EuSn3 (Pm-3m) / DFT-PBE / maximum local moment m_max: 6.77 Bohr magnetons / Js: 0.00 T / abs((N_↑ − N_↓)/(N_↑ + N_↓)) at EF: 0.0 % / min(E_non-FM) − EFM: -28 meV per magnetic atom
NaMn2ScO6 (P21/m) / DFT-r2SCAN / maximum local moment m_max: 2.45 Bohr magnetons / Js: 0.00 T / min(E_non-FM) − EFM: -5.5 meV per magnetic atom
B2 CoAl (Pm-3m), at 10 GPa / PET-OMat-S (machine-learned potential) / atomic volume: 11.0 Å^3/atom
Ba2Nb5O9 (P4/mmm) / DFT-PBE / mass per unit volume: 6.76 g cm⁻³ / E_hull (compound itself excluded from the hull): -10 meV atom⁻¹ / E_coh per atom: 6.74 eV/atom / DOS at the Fermi level: 0.17 per eV per atom
A15 Nb3Ga / PET-OMAD-S (machine-learned potential) / atomic volume: 16.8 Å^3/atom; vs observed: volume 17.21 Å³/atom (diffraction)
Cs7AuC58 (P2/m), wavelength: 633, thickness: 10 / PBEsol, for the best-conducting or the mean polarisation / first plasmon energy Ep (best-conducting or mean polarisation): 1.86 eV
BP (boron monophosphide) (P6_3/mmc), sheet, 3 layers / vdW-DF-cx / cleaving energy: 0.48 J m⁻²
TlGa3Ge4Te4 (Cm), sheet, 2 layers / PBE+D3(BJ) (remark: doubtful) / cleaving energy: 0.40 J m⁻²
PdSeO3 (palladium(II) selenite) (C2/m) / an optimally tuned hybrid (PBE-based, with a spin-orbit correction) / calculated direct–fundamental bandgap difference (optimally tuned hybrid functional): 0.00 eV
α-dilithium oxide / DFT (LDA) / atomic volume: 7.7 Å^3/atom; vs observed: volume 8.23 Å³/atom (diffraction)
Ni6SbTe2 (I4mm) / DFT-r2SCAN / net magnetic moment μ: 0.00 Bohr magnetons per atom
RuTcI4Cl2 (C2/m) / r²SCAN+rVV10 / mass per unit volume: 5.25 g cm⁻³ / E_hull (compound itself excluded from the hull): 12 meV atom⁻¹ / E_coh per atom: 3.15 eV/atom
Th4Re3Tc3Al2 (P-6m2) / DFT-r2SCAN / net magnetic moment μ: 0.00 Bohr magnetons per atom
Ta2O5 (ditantalum pentoxide) (Cmmm) / derived from perturbation theory for the dielectric response (r²SCAN) / refractive index for light polarised along the slowest principal axis: 2.44 / largest principal component of the Born dynamical charge on tantalum: 9.80 e
Na2Ti3O7 (disodium trititanate) (P2_1/m) / r²SCAN+rVV10 / mass per unit volume: 3.49 g cm⁻³ / E_hull (compound itself excluded from the hull): 15 meV atom⁻¹ / E_coh per atom: 6.14 eV/atom; vs observed: density 3.507 g/cm³
RbAlSi2Te6 (P1) / r²SCAN+rVV10 / net magnetic moment μ: 0.00 Bohr magnetons per atom
LaPd2GaSb (P4/nmm), 1 + 1 superlattice / PET-MAD-S 1.6 (machine-learned potential) / enthalpy of formation: -0.96 eV/atom
CdZn2SSe2 (I-4m2), on the lattice of MgZn2SSe2 / DFT-PBE / directionally averaged hole effective mass (harmonic mean): 0.248 m_0
LaTeCl (P4/nmm) / r²SCAN+D4 with independent particles and HSE06's gap / difference in optical absorption threshold between polarizations: 0.73 eV
TiSi2C3 (I-4m2), +3% biaxial strain in the (001) plane / DFT-PBEsol / directionally averaged hole effective mass (harmonic mean): 0.761 m_0 / arithmetic mean of the Voigt and Reuss shear moduli: 88.94 GPa / Young's modulus E in the Hill approximation: 228.2 GPa / elastic stiffness constant C11: 352.7 GPa / elastic stiffness constant C12: 49.55 GPa
Na3VO4 (I-42m) / DFT-r2SCAN / lattice parameter a: 4.987 angstrom / cell parameter along the c axis: 9.469 angstrom
CeAlSi2 (P-3m1) / DFT-r2SCAN / atomic volume: 20.8 Å^3/atom
LuScW2N6 (C2/c) / r²SCAN+rVV10 (remark: without LO-TO splitting) / highest-frequency Γ mode without LO–TO splitting: 1062 cm^-1
LuAsO3 (R3m) / r²SCAN+rVV10 / enthalpy of formation: -2.59 eV/atom